{"compound": "cubic Fe₂₄Zr₅", "space_group": "I4̄3m", "method": "r²SCAN, quasi-harmonic to first order", "direction-averaged linear expansion coefficient αL(300 K) computed with the r2SCAN functional [ppm/°C]": 8.9, "average linear thermal expansion coefficient from 300 to 1000 K calculated with r2SCAN [ppm/°C]": 9.2, "r2SCAN Grüneisen parameter γ at room temperature": 1.34, "αV BT (300 K, r²SCAN) [MPa/K]": 3.84}
{"compound": "zinc-blende BP", "space_group": "F-43m", "measured": "linear thermal expansion coefficient = 2.9 10⁻⁶/K (300 K), linear thermal expansion coefficient = 3.65 10⁻⁶/K (zincblende)", "method": "r²SCAN, quasi-harmonic to first order", "direction-averaged linear expansion coefficient αL(300 K) computed with the r2SCAN functional [ppm/°C]": 3.1, "average linear thermal expansion coefficient from 300 to 1000 K calculated with r2SCAN [ppm/°C]": 5.1, "r2SCAN Grüneisen parameter γ at room temperature": 0.76, "αV BT (300 K, r²SCAN) [MPa/K]": 1.56, "axial thermal expansivity along a at room temperature from r²SCAN [ppm/°C]": 3.1, "linear thermal expansion coefficient along the b axis at room temperature (r2SCAN) [ppm/°C]": 3.1}
{"compound": "thortveitite-type lutetium pyrosilicate", "measured": "linear thermal expansion coefficient = 5.4 10⁻⁶/K (polycrystal, 295 to 1523 K, dilatometry up to 1250 °C)", "method": "r²SCAN, quasi-harmonic to first order", "direction-averaged linear expansion coefficient αL(300 K) computed with the r2SCAN functional [ppm/°C]": 2.0, "average linear thermal expansion coefficient from 300 to 1000 K calculated with r2SCAN [ppm/°C]": 3.1, "r2SCAN Grüneisen parameter γ at room temperature": 0.41, "αV BT (300 K, r²SCAN) [MPa/K]": 0.92}
{"compound": "rhombohedral GeSi₂", "space_group": "R3̄m", "method": "r²SCAN, quasi-harmonic to first order", "direction-averaged linear expansion coefficient αL(300 K) computed with the r2SCAN functional [ppm/°C]": 4.0, "average linear thermal expansion coefficient from 300 to 1000 K calculated with r2SCAN [ppm/°C]": 4.9, "r2SCAN Grüneisen parameter γ at room temperature": 0.63, "αV BT (300 K, r²SCAN) [MPa/K]": 1.05, "axial thermal expansivity along a at room temperature from r²SCAN [ppm/°C]": 3.9, "linear thermal expansion coefficient along the b axis at room temperature (r2SCAN) [ppm/°C]": 3.9}